Calculated properties

| Crystal | Symmetry | Case | Functional | Remark | Result | expt. |
|---|---|---|---|---|---|---|
| C10H16CuIN4Se2 | C2/c | - | r²SCAN+rVV10 | - | C 2p PDOS per atom integrated over occupied states 2.7; normalized first moment of the occupied C 2p projected density of states about the VBM -6.44 eV; Se 4p PDOS per atom integrated over occupied states 4.4; normalized first moment of the occupied Se 4p projected density of states about the VBM -2.53 eV; I 5p PDOS per atom integrated over occupied states 5.6; normalized first moment of the occupied I 5p projected density of states about the VBM -1.80 eV | - |
| SnMn₄O₈ | C2/m, No. 12 | - | r²SCAN+U and HSE06 | - | ε_inf 4.45; ionic dielectric constant 7.55; refr. index 2.11; Δn 0.384; reflectance in the transparent region below the gap 0.127; electronic dipole polarizability 20.3 Å³ per formula unit | - |
| Y₆P₅ | C2/m, No. 12 | - | DFT-r2SCAN | - | lightness in the CIE L*a*b* color space 66; CIE 1976 a* coordinate -3; b* coordinate in CIELAB colour space 0.00; C* 3 | - |
| Tl2Cu2Hf3Se8 | C2/m | (20-1) surface, ending in Tl over Se, from the bulk band edges | DFT-HSE06 | - | surface electron affinity χ 3.32 eV | - |
| V₂SnCaO₈ | C2/m, No. 12 | - | r²SCAN + SOC | - | spin splitting of the valence band 0.00 meV; k-linear spin-splitting coefficient of the valence band 0.00 eV Å; spin-splitting energy ΔE (CB) 0.00 meV; spin-splitting coefficient α for conduction electrons 0.00 eV Å | - |
| BiY₅Se₄ | C2/m, No. 12 | - | r²SCAN+rVV10 | - | bismuth electric field gradient (Vzz) 2.27 ×10²¹ V/m²; EFG asymmetry parameter η at the Bi site 0.19; Bi quadrupolar coupling constant CQ (absolute value) 23.2 MHz; highest-frequency Bi NQR line 3.85 MHz | - |
| B₈O | Pm, No. 6 | T = 600 K | DFT-r2SCAN | - | median MFP of heat-carrying phonons 110 nm; median phonon group velocity (heat-carrying modes) 7.9 km/s; median phonon scattering time for heat-carrying modes 11 ps | - |
| monoclinic As₂Se₃ | - | uniaxial strain ε = -1% along [001] | rVV10 | - | volume per atom 26.6 Å³ per atom | unstrained As2Se3 (P21/c): volume = 25.93 Å³/atom (diffraction) |
| BaCu₂Se₂(100) covered by terbium arsenide (100) | - | - | r²SCAN+rVV10 | this method failed a lab check: work of separation | ideal work of separation (W_sep) 1.36 J/m^2 | - |
| VTiF₆ | R-3, No. 148 | - | r²SCAN+U | - | vibrational Helmholtz free energy at 50 K 55 meV atom⁻¹; vibrational Helmholtz free energy at 100 K 54 meV atom⁻¹; vibrational Helmholtz free energy at 200 K 43 meV atom⁻¹; vibrational Helmholtz free energy at 298 K 23 meV atom⁻¹; vibrational Helmholtz free energy at 600 K -74 meV atom⁻¹; vibrational Helmholtz free energy at 1000 K -260 meV atom⁻¹ | - |
| Ge₃S₄Se₂ | - | two-dimensional crystal, with the lattice vectors of Sn₃S₄Se₂ | DFT-r2SCAN | - | theoretical direct band gap 0.652 eV | - |
| AmGe₂VO₇ | C2, No. 5 | - | r²SCAN+U | - | electron effective mass 12.00 m_0 | - |
| Cr₃MgSe₄ | Pm-3m, No. 221 | - | DFT-r2SCAN | - | bulk modulus B 78 GPa | - |
| AlZn₂Hf₅ | I4/mmm, No. 139 | - | DFT-HSE06 | without LO-TO splitting | highest phonon wavenumber at q = 0 (without LO–TO splitting) 249 cm^-1 | - |
| AuPtY₂ | Pmc2₁, No. 26 | - | DFT-r2SCAN | - | theoretical band gap 0.00 eV | - |
| zinc thioaluminate (110) covered by scandium(III) sulfide (001) | - | - | r²SCAN+rVV10 | - | ideal work of separation (W_sep) 0.83 J/m^2; shortest distance across the interface 2.39 Å; interface dipole (ID) -0.74 eV | - |
| Pb₂BaBrF₅ | P4/nmm, No. 129 | - | DFT-HSE06 | - | theoretical smallest valence-to-conduction band separation at the same k-point 4.49 eV; bandgap calculated with spin–orbit coupling (SOC) 4.00 eV; theoretical Eg^dir (with SOC) 4.15 eV | - |
| BiCu₂SrF₈ | P-1, No. 2 | - | TM | doubtful: it includes the strain energy of another functional's geometry | E_form -2.39 eV per atom | - |
| SnPd₂La₂As | P-6m2, No. 187 | external pressure of 2 GPa | DFT-PBEsol | - | volume per atom 22.8 Å³ per atom | - |
| Ca₅B₃O₉F | Cm, No. 8 | - | DFT-r2SCAN | - | elastic modulus c44 17.4 GPa; elastic modulus c55 39.0 GPa; elastic modulus c66 52.7 GPa; elastic modulus c15 3.0 GPa; elastic modulus c25 -1.7 GPa; elastic modulus c35 4.2 GPa | - |
| ZnMgSc | P-62m, No. 189 | - | DFT-r2SCAN | - | imaginary part of the interband dielectric function at 0.5 eV 81; imaginary part of the interband dielectric function at 0.75 eV 47; imaginary part of the interband dielectric function at 1 eV 43; imaginary part of the interband dielectric function at 1.25 eV 37; imaginary part of the interband dielectric function at 1.5 eV 28; imaginary part of the interband dielectric function at 2 eV 14 | - |
| AlScMnS₄ | Imma, No. 74 | - | DFT-r2SCAN | - | Mn a-axis RMS displacement at 298 K 0.109 Å; √⟨u_b²⟩ of Mn at 298 K 0.113 Å; u_rms of Mn along c at 298 K 0.114 Å; Sc a-axis RMS displacement at 298 K 0.095 Å; √⟨u_b²⟩ of Sc at 298 K 0.085 Å; u_rms of Sc along c at 298 K 0.094 Å | - |
| Al₂CuNi₂Ti | Amm2, No. 38 | - | EAM (force field) | without LO-TO splitting | highest phonon wavenumber at q = 0 (without LO–TO splitting) 296 cm^-1 | - |
| VPd2 | Immm | -2.4% uniaxial strain along [001], other dimensions held | DFT-HSE06 | - | lowest zone-center optical phonon frequency (negative if imaginary) 143.1 cm^-1 | - |